| formula | symmetry | method | result | experiment |
|---|---|---|---|---|
| L12 lanthanum tristannide | - | PBEsol | maximum phonon frequency at Γ (simulation cell) 147.8 cm⁻¹; Voigt-Reuss-Hill Poisson ratio ν$_{VRH}$ 0.280; polycrystalline longitudinal sound velocity 3.720 km s⁻¹; transverse wave speed c$_T$ in a polycrystalline solid 2.056 km s⁻¹; Θ$_D$ (elastic) 228.8 K | Debye temperature = 205 K (calorimetric, experimental value quoted from Bucher et al.) |
| ordered In$_{0.75}$Ga$_{0.25}$Te | I422, no. 97 | PBEsol | maximum phonon frequency at Γ (simulation cell) 183.2 cm⁻¹ | - |
| ordered BeTe$_{0.5}$S$_{0.5}$ | P$\bar{4}$m2, no. 115 | PBEsol | maximum phonon frequency at Γ (simulation cell) 613.6 cm⁻¹; ΔE$_{mix}$ vs. F$\bar{4}$3m BeTe and F$\bar{4}$3m BeS 99.03 meV atom⁻¹ | - |
| L12 PtAu$_3$ | - | PBEsol | maximum phonon frequency at Γ (simulation cell) 162.9 cm⁻¹; alloy formation energy referenced to the Fm$\bar{3}$m phases of platinum and gold 41.93 meV atom⁻¹ | - |
| rock salt calcium selenide | - | LDA | maximum phonon frequency at Γ (simulation cell) 210.3 cm⁻¹; Voigt-Reuss-Hill Poisson ratio ν$_{VRH}$ 0.230; polycrystalline longitudinal sound velocity 5.150 km s⁻¹; transverse wave speed c$_T$ in a polycrystalline solid 3.050 km s⁻¹; Θ$_D$ (elastic) 347.3 K | - |
| Hf$_3$SnO$_8$ | Immm, no. 71 | PET-OMAD-S (machine-learned potential) | maximum phonon frequency at Γ (simulation cell) 764.7 cm⁻¹; ΔE$_{mix}$ vs. P42/mnm SnO$_2$ and P42/mnm HfO$_2$ 14.32 meV atom⁻¹ | - |
| ordered Si$_{0.375}$Ge$_{0.625}$ | P$\bar{4}$3m, no. 215 | PBEsol | maximum phonon frequency at Γ (simulation cell) 400.3 cm⁻¹; alloy formation energy referenced to the Fd$\bar{3}$m phases of germanium and silicon 11.98 meV atom⁻¹ | - |
| ordered SnSb$_{0.25}$As$_{0.75}$ | Pm$\bar{3}$m, no. 221 | PBE | maximum phonon frequency at Γ (simulation cell) 152.9 cm⁻¹ | - |
| Zn$_4$SeO$_3$ | P$\bar{4}$3m, no. 215 | PBEsol | maximum phonon frequency at Γ (simulation cell) 437.4 cm⁻¹; ΔE$_{mix}$ vs. F$\bar{4}$3m ZnSe and F$\bar{4}$3m ZnO 131.1 meV atom⁻¹ | - |
| AuCu3-type YSn3 | Pm-3m | PBEsol | maximum phonon frequency at Γ (simulation cell) 153.7 cm⁻¹; Voigt-Reuss-Hill Poisson ratio ν$_{VRH}$ 0.352; polycrystalline longitudinal sound velocity 3.566 km s⁻¹; transverse wave speed c$_T$ in a polycrystalline solid 1.704 km s⁻¹; Θ$_D$ (elastic) 195.0 K | Debye temperature = 210 K (calorimetric) |
| rock salt lithium chloride | - | PBEsol | maximum phonon frequency at Γ (simulation cell) 245.5 cm⁻¹ | - |
| 3C-elemental silver | - | PBEsol | maximum phonon frequency at Γ (simulation cell) 175.7 cm⁻¹; Voigt-Reuss-Hill Poisson ratio ν$_{VRH}$ 0.358; polycrystalline longitudinal sound velocity 3.964 km s⁻¹; transverse wave speed c$_T$ in a polycrystalline solid 1.864 km s⁻¹; Θ$_D$ (elastic) 244.8 K | Poisson's ratio = 0.367 (fcc), longitudinal speed of sound = 3650 m/s, or 3.65 km/s (298 K), transverse speed of sound = 1590 m/s, or 1.59 km/s (from measured elastic properties), Debye temperature = 215 K (fcc, 298 K) |
| B2 ScCu | Pm$\bar{3}$m, no. 221 | PBEsol | maximum phonon frequency at Γ (simulation cell) 241.5 cm⁻¹; Voigt-Reuss-Hill Poisson ratio ν$_{VRH}$ 0.307; polycrystalline longitudinal sound velocity 5.357 km s⁻¹; transverse wave speed c$_T$ in a polycrystalline solid 2.827 km s⁻¹; Θ$_D$ (elastic) 369.0 K | - |
| ZnCdC2O6 | R-3 | PBE | maximum phonon frequency at Γ (simulation cell) 1360 cm⁻¹; ΔE$_{mix}$ vs. R$\bar{3}$c CdCO$_3$ and R$\bar{3}$c ZnCO$_3$ -0.054 meV atom⁻¹ | - |
| Si$_5$C$_3$ | P$\bar{4}$3m, no. 215 | WC | maximum phonon frequency at Γ (simulation cell) 661.6 cm⁻¹; alloy formation energy referenced to the Fd$\bar{3}$m phases of silicon and carbon 157.6 meV atom⁻¹ | - |
| BaPbHf2O6 | I4mm | SevenNet-l3i5 (machine-learned potential) | maximum phonon frequency at Γ (simulation cell) 780.1 cm⁻¹ | - |
| PdPt$_3$ | Pm$\bar{3}$m, no. 221 | PBEsol | maximum phonon frequency at Γ (simulation cell) 213.2 cm⁻¹ | - |
| Li8Se3O | Pm-3m | PBE | maximum phonon frequency at Γ (simulation cell) 528.4 cm⁻¹ | - |